First-principles data

We ran evGW0@r²SCAN on AgAuS4Y2 [#6] and found that its calculated band gap is 2.52 eV.
When Rb2CO3 [P21/c] is calculated with HSE06+D3, the calculated band gap is 5.56 eV.
When RbSbSr [#62] is calculated with HSE06, the calculated band gap is 2.01 eV.
When AlCo2U2 [#127] is calculated with r2SCAN, the calculated band gap is 0.00 eV.
We ran HSE06 on Sr2Ca2P2Se [I4/mmm] (at 1 GPa) and found that its calculated band gap is 1.28 eV.
When Hf3MgN6Sc2 [#12] is calculated with HSE06, the calculated band gap is 0.00 eV.
We ran HSE06 on CuRu4Ti3 [#166] and found that its calculated band gap is 0.00 eV.
When MgZnW2N4 [P-3m1] is calculated with HSE06, the calculated band gap is 1.39 eV.
When AuCuInPt [#22] is calculated with AM05, the calculated band gap is 0.00 eV.
When In2Se5Si [#58] is calculated with r²SCAN+rVV10, the calculated band gap is 1.20 eV.
We ran r2SCAN on CSeY2 [#166] (remark: doubtful: the gap is so narrow that the bands may be crossed or inverted) and found that its calculated band gap is 0.10 eV.
When AlHfNiPd [#186] is calculated with WC, the calculated band gap is 0.00 eV.
We ran HSE12s on Cd3MgSe4 [#160] and found that its calculated band gap is 1.91 eV.
We ran r2SCAN on K4Se4Sn [#62] and found that its calculated band gap is 2.22 eV.
When Ca2PdNiZn [Imm2] (-1.5% biaxial strain in the (001) plane) is calculated with r²SCAN+rVV10, the calculated band gap is 0.00 eV.
We ran r2SCAN on Sr5Pt2Ag [I4/mcm] and found that its calculated band gap is 0.00 eV.
When LaNa3Pu2S6 [#12] is calculated with HSE06, the calculated band gap is 2.09 eV.
We ran HSE06 on PbDyCuSe3 [Pnma] (remark: 4f levels left out) and found that its calculated band gap is 2.08 eV.
We ran HSE06+D3 on CdGa9Sb9Se [#160] and found that its calculated band gap is 0.81 eV.
We ran HSE06 on Ho2Rb3SbTe6 [#12] (remark: 4f levels left out) and found that its calculated band gap is 2.46 eV.
We ran PBEsol on Ag2CuSbTe4 [#121] ([100] axis strained by +2%, remaining dimensions unchanged) and found that its calculated band gap is 0.00 eV.
When Ag3C6KN6Zn [#149] is calculated with DSH, the calculated band gap is 5.82 eV.
When SrHgB2O5 [P-1] is calculated with HSE06, the calculated band gap is 4.03 eV.
We ran HISS on a freestanding sheet of CNb2STe [#156] (2-layer stack) and found that its calculated band gap is 0.00 eV.
When MgCdGe2P4 [I-4] is calculated with GW (G0W0@r²SCAN), the calculated band gap is 2.25 eV.
When F6Rb3Rh [#225] is calculated with HSE06, the calculated band gap is 4.79 eV.
When BiZnZr6 [#200] is calculated with r2SCAN, the calculated band gap is 0.00 eV.
We ran PBEsol on S5Sn4 [#87] and found that its calculated band gap is 0.00 eV.
We ran an optimally tuned hybrid with spin-orbit coupling on Ba2O7V2 [#2] and found that its calculated band gap is 6.04 eV. Experimentally, Ba2O7V2 (P-1) has a band gap of 3.09 eV (powder, UV-visible absorption edge).
When Au2HfPd4 [#1] is calculated with r2SCAN, the calculated band gap is 0.00 eV.
When PbHg3Te4 [P-43m] is calculated with r²SCAN50, the calculated band gap is 2.10 eV.
We ran LDA on Be4CdSSe4 [Imm2] and found that its calculated band gap is 2.55 eV.